Within hybrid DFT (HSE06), Ag2MnO2(PO4) (space group C2/m, monoclinic) is found to have a maximum magnitude of the atomic-sphere moment μ(Mn) of 2.58 μB, a maximum magnitude of the atomic-sphere moment μ(O) of 0.43 μB and a maximum magnitude of the atomic-sphere moment μ(Ag) of 0.18 μB. Within DFT (r2SCAN), Na2Lu2B2TeO10 (space group P21/c) is found to have a net magnetic moment μ of 0.0 μB/atom. MgPd2Zn2 (space group C2/m) was studied in DFT (r2SCAN), where its g(E_F) equals 0.23 per eV per atom. Fe2PtCu (space group P4/mmm, tetragonal) was studied in DFT (r2SCAN), where its ρλ product along the least favorable axis equals 11.7 ×10⁻¹⁶ Ω m² and its degree of transport spin polarisation equals 44 %. BSeF (space group P3m1, trigonal) was studied in rev-vdW-DF2, where its enthalpy of formation equals -1.3 eV/atom. Within DFT (r2SCAN), Ti2Co3Si2 (space group R3m, rhombohedral) is found to have a ρλ product along the least favorable axis of 31.2 ×10⁻¹⁶ Ω m² and a degree of transport spin polarisation of 100 %. Within DFT-PBEsol, Al2Si2S5O (space group Cm, monoclinic) is found to have a static dielectric constant of 12. Within DFT (r2SCAN), TaPd2Pt4 (space group C2/m, monoclinic) is found to have a tantalum 5d occupation number per atom of 3.7, a normalized first moment of the occupied Ta 5d projected density of states about E_F of -3.63 eV, a palladium 4d occupation number per atom of 9.2, a normalized first moment of the occupied Pd 4d projected density of states about E_F of -3.41 eV, a platinum 5d occupation number per atom of 8.9 and a normalized first moment of the occupied Pt 5d projected density of states about E_F of -3.47 eV. The random-alloy phase of Ba2Y0.25Tm0.75RuO6 (space group Fm-3m, cubic) was studied in DFT (r2SCAN), where its average magnitude of the spin magnetic moment in the Ru atomic spheres (without 4f moments) equals 1.56 μB and its average magnitude of the spin magnetic moment in the O atomic spheres (without 4f moments) equals 0.11 μB. hexagonal PuAl3 (space group P63/mmc) was studied in DFT (r2SCAN), where its net magnetic moment μ equals 0.0 μB/atom. Within hybrid DFT (HSE06), Pb2YSbO6 (space group Fm-3m, cubic) is found to have a computed minimum direct energy gap of 3.61 eV, a computed band-gap energy (incl. SOC) of 3.23 eV and a computed spin-orbit-corrected direct band-gap energy of 3.23 eV. MgPbSnS3 (space group P3m1, trigonal) was studied in PBE0, where its volume per atom equals 23 Å^3/atom. K2CuSbCl6 (space group P1, triclinic) was studied in r2SCAN+rVV10 shifted to the HSE06 gap, where its index of refraction at 51° to the a-axis for a wavelength of 589 nm equals 1.95, its index of refraction at 50° to the a-axis for a wavelength of 589 nm equals 1.99 and its n at 589 nm along the indicatrix axis 36° from the crystallographic c axis equals 2.17. Within DFT (r2SCAN), alpha-BaCu4S3 is found to have a distance to the convex hull of 10 meV/atom, a cohesive energy E_c of 4.10 eV/atom and a density of 5.54 g/cm^3. RhBi (space group Pnma, orthorhombic) was studied in DFT (r2SCAN), where its volume per atom equals 21 Å^3/atom. In the lab, RhBi (P63/mmc) shows a volume of 20.55 Å³/atom (diffraction). Cu8In3Sn (space group R3m, rhombohedral) was studied in DFT (r2SCAN), where its spectral reflectance R(λ) at 450 nm equals 71 %, its spectral reflectance R(λ) at 550 nm equals 72 %, its spectral reflectance R(λ) at 633 nm equals 72 % and its spectral reflectance R(λ) at 650 nm equals 73 %. Within r2SCAN+rVV10, C22H24La2O16 (space group P-1, triclinic) is found to have an elastic shear modulus of 6.5 GPa, a Young modulus of 17.4 GPa, a Poisson's ratio σ of 0.35, a density of 2.07 g/cm^3, a bulk modulus (K) of 15.6 GPa and a universal elastic anisotropy (A_U) of 18. Within DFT (r2SCAN), Tb2OSeF2 (space group P6_3/m, hexagonal) is found to have an E(VB) − E(VB−1) of 0.00 eV. Mg2IrAl3 (space group R-3m, rhombohedral) was studied in DFT-PBEsol, where its lowest zone-center optical phonon frequency (negative if imaginary) equals 87.72 cm⁻¹, its phonon contribution to the basal-plane electrical resistivity at room temperature equals 25.36 μΩ·cm, its phonon resistivity ρ_ph parallel to c at room temperature equals 19.45 μΩ·cm, its total EPC strength λ equals 0.448 and its electron mean free path at room temperature equals 8.360 nm. Within DFT (r2SCAN), C-type AlP3O9 is found to have a mean net atomic charge of Al from Bader analysis of 2.64 e, a mean net atomic charge of P from Bader analysis of 3.92 e and a mean net atomic charge of O from Bader analysis of -1.60 e. Ti5VN6 (space group C2/m) was studied in DFT (r2SCAN) (remark: metallic, and in good metals electrons carry most of the heat), where its Pugh's ratio B/G equals 1.45, its longitudinal sound velocity v_L equals 9.98 km s⁻¹, its S-wave velocity V_S equals 5.98 km s⁻¹, its mean sound velocity v_m equals 6.62 km s⁻¹, its T_Debye equals 933 K and its glass limit of κ_lat equals 2.7 W m-1 K-1. Within DFT (r2SCAN), Zr2Be2Al (space group P4/mbm) is found to have a principal component of the electric field gradient at the zirconium site of -9.99 ×10²¹ V/m², a Zr quadrupolar asymmetry parameter η_Q of 0.38, a Zr quadrupolar coupling constant C_Q (absolute value) of 42.5 MHz, a highest Zr NQR frequency of 12.4 MHz, a principal component of the electric field gradient at the beryllium site of 0.30 ×10²¹ V/m² and a Be quadrupolar asymmetry parameter η_Q of 0.89. SnAs2Se4 (space group R-3m) was studied in r2SCAN+rVV10, where its computed spin-orbit-corrected direct band-gap energy equals 0.50 eV. Cd(SH)I (space group Pmn2_1, orthorhombic) was studied in r2SCAN+rVV10, where its enthalpy of formation equals -0.5 eV/atom. Within DFT-PBEsol, the (3 2 1) surface plane of Tc5Si3 (space group I4/mcm, tetragonal) is found to have a work function φ of 4.7 eV. Within r2SCAN with HSE06 band edges, Al_{Ge} in ordered Ge0.25Si0.75 (space group P-4m2, tetragonal) (in the growth limit that most favours this defect) is found to have an E_form at the VBM (q = 0) of 1.16 eV and an E_form at the VBM (q = -1) of 1.18 eV. Within HSE06 + SOC, hole-type charge carriers in Sr2PtHfO6 (space group C2/m, monoclinic) is found to have a peak τ-scaled power factor σS²/τ at room temperature of 19 ×10¹⁰ W/(m K² s), a peak τ-scaled power factor σS²/τ at 600 K of 31 ×10¹⁰ W/(m K² s) and a peak τ-scaled power factor σS²/τ at 900 K of 35 ×10¹⁰ W/(m K² s). bcc W was studied in hybrid DFT (HSE06), where its T_Debye equals 404 K. As measured, W (Im-3m) has a Debye temperature of 400 K (bcc). C4H5F2NO2 (space group P2_1/c, monoclinic) was studied in r2SCAN+rVV10, where its electron mass parallel to the b-axis equals 1.6 m0, its out-of-plane (⊥ ab) electron effective mass m* equals 4.3 m0 and its effective electron mass in the a direction equals 35 m0. ordered ZnSe0.25S0.5Te0.25 (space group I-4, tetragonal) (under biaxial strain of -2% in the (100) plane) was studied in DFT-PBEsol, where its lowest zone-center optical phonon frequency (negative if imaginary) equals 68.61 cm⁻¹, its average ε_∞ equals 7.272 and its orientationally averaged refractive index in the long-wavelength limit equals 2.697. NbSb2 (space group I4/mcm, tetragonal) was studied in DFT (r2SCAN), where its real part of the dielectric function at 633 nm equals 14 and its imaginary part of the relative permittivity at 633 nm equals 22. Within r2SCAN+rVV10, Ca6AlSb2 (space group P-62m, hexagonal) is found to have an aluminum 3p occupation number per atom of 3.9, a normalized first moment of the occupied Al 3p projected density of states about E_F of -1.28 eV, an antimony 5s occupation number per atom of 1.8, a normalized first moment of the occupied Sb 5s projected density of states about E_F of -9.65 eV, an antimony 5p occupation number per atom of 4.9 and a normalized first moment of the occupied Sb 5p projected density of states about E_F of -2.82 eV.